DFT results

SrB4O7 (Pmn21)
functional: SCAN
calculated bandgap energy: 8.0 eV
expt.: optical gap 10.33 eV (orthorhombic Pmn21, optical absorption edge)

CeFe2F8 (Cm)
functional: r2SCAN+U
magnetization M: 0.0 μ_B/atom

RhSbSe4 (C2/m), T = 600 K
functional: r2SCAN+rVV10
median mean free path Λ of thermal energy carriers: 37 nm
median heat-carrier speed: 2.6 km/s
median phonon lifetime (heat-carrying modes): 13 ps

Ba2ZnSb2(010)/LiC(011) interface
functional: r2SCAN+rVV10 with HSE06 band edges
valence-band offset (Ba2ZnSb2 minus LiC): 3.57 eV
conduction-band offset (Ba2ZnSb2 minus LiC): -0.463 eV

non-crystalline Al–Si–Ta–O (18.5 at.% Al, 12.5 at.% Si, 4.6 at.% Ta and 64.3 at.% O)
functional: r2SCAN+rVV10
remark: a learned potential made the glass
Cahill-Pohl lower limit to the thermal conductivity at room temperature: 1.1 W m⁻¹ K⁻¹
high-temperature minimum thermal conductivity (Cahill model): 1.2 W m⁻¹ K⁻¹
longitudinal sound velocity: 5.66 km/s
transverse sound velocity: 3.22 km/s

Sr2NiGa7 (P-4m2)
functional: r2SCAN
real part of the dielectric function at 633 nm: -1.7
imaginary part of the dielectric constant at a wavelength of 633 nm: 29

Sr2CeN2Cl2 (I4/mmm)
functional: r2SCAN
hole effective mass in the ab plane: 0.77 m₀

Au2InBi (R-3m)
functional: HSE06
calculated bandgap energy: 0.0 eV

Cd2CuZnO4 (P-42m)
functional: PBEsol+SOC
remark: doubtful: the cell and its end members may not have kept one structure
ΔE_mix vs. P-43m Cd3ZnO4 and P-43m Cu3ZnO4: 43.34 meV per atom

Zr2Ni3Zn (P6_3/mmc)
functional: r2SCAN
Drude plasma frequency: 3.20 eV
root-mean-square Fermi velocity: 2.15 ×10⁵ m/s
interconnect figure of merit ρλ: 12.0 ×10⁻¹⁶ Ω m²
minimum plasma frequency: 3.00 eV
Drude plasma energy (maximum over directions): 3.55 eV
product of bulk resistivity and mean free path (ρ_0λ) along the optimal axis: 9.78 ×10⁻¹⁶ Ω m²

(110) LaY2In3 surface (P4/mmm), 8.0 Å thick film
functional: PBEsol
remark: doubtful: the cells may differ in a second way, such as a distortion that only some of them made, so their differences needn't come from the stated change
N(E) within ~0.2 eV of E_F: 1.289 states/eV per atom

C2Br3N (Cmc2_1), pressure: 3 GPa
functional: HSE06+D3
calculated bandgap energy: 3.8 eV

RbNiUSe3 (Cmcm)
functional: r2SCAN+rVV10
Drude plasma frequency: 1.31 eV
root-mean-square Fermi velocity: 2.34 ×10⁵ m/s
interconnect figure of merit ρλ: 68.6 ×10⁻¹⁶ Ω m²
minimum plasma frequency: 0.14 eV
Drude plasma energy (maximum over directions): 2.09 eV
product of bulk resistivity and mean free path (ρ_0λ) along the optimal axis: 27.5 ×10⁻¹⁶ Ω m²

CsLiZn3O4 (Cm)
functional: r2SCAN
magnetization M: 0.0 μ_B/atom

KCe(CO3)(PO4) (P2_1)
functional: r2SCAN shifted to the HSE06 gap
index of refraction along b at a wavelength of 589 nm: 1.79
real part of the refractive index at 589 nm with the electric field 22° off the a axis: 1.85
refractive index n for 589 nm light polarised at 21° to the c axis: 2.06

ZnNi2F6 (P4_2/mnm)
functional: r2SCAN+U
hydrostatic pressure coefficient of the energy gap: 14.7 meV/GPa
calculated V(dE_g/dV): -1.78 eV
calculated change in the smallest direct energy gap per unit volumetric strain: -1.78 eV
normalized volume derivative of the magnetic moment, (V/M)(dM/dV): 0.04
bulk modulus B: 121 GPa